Computed values

| Crystal | Symmetry | Case | Theory | Computed band gap [eV] | observed |
|---|---|---|---|---|---|
| Co-Ni compound CoNi5 | No. 123 | uniaxially strained by +0.8% along [110] | mBEEF | 0.00 | - |
| Sr9Ge3N2 | No. 164 | - | HSE | 0.00 | - |
| rock-salt CaO | Fm-3m | - | HSE | 5.31 | band gap 7.0 eV |
| Na3PuTi2Te6 | C2/m | - | r2SCAN+rVV10 | 0.00 | - |